Simulation summary

delta′-SrSiO$_{3}$ in No. 14
functional: r2SCAN meta-GGA
pressure dependence ∂ν$_{i}$/∂P of the highest-frequency vibration: 4.1 cm-1/GPa
Grüneisen constant of the highest-frequency vibration: 0.33
min. Grüneisen γ (modes ≥ 50 cm-1): 0.12
bulk modulus: 85 GPa
experiment: SrSiO3 (Pm-3m): bulk modulus = 211 GPa (diamond-anvil cell P-V data)

Ag$_{2}$PdF$_{6}$ in No. 136
functional: r2SCAN meta-GGA
pressure dependence ∂ν$_{i}$/∂P of the highest-frequency vibration: 3.1 cm-1/GPa
Grüneisen constant of the highest-frequency vibration: 0.33
min. Grüneisen γ (modes ≥ 50 cm-1): -0.65
bulk modulus: 59 GPa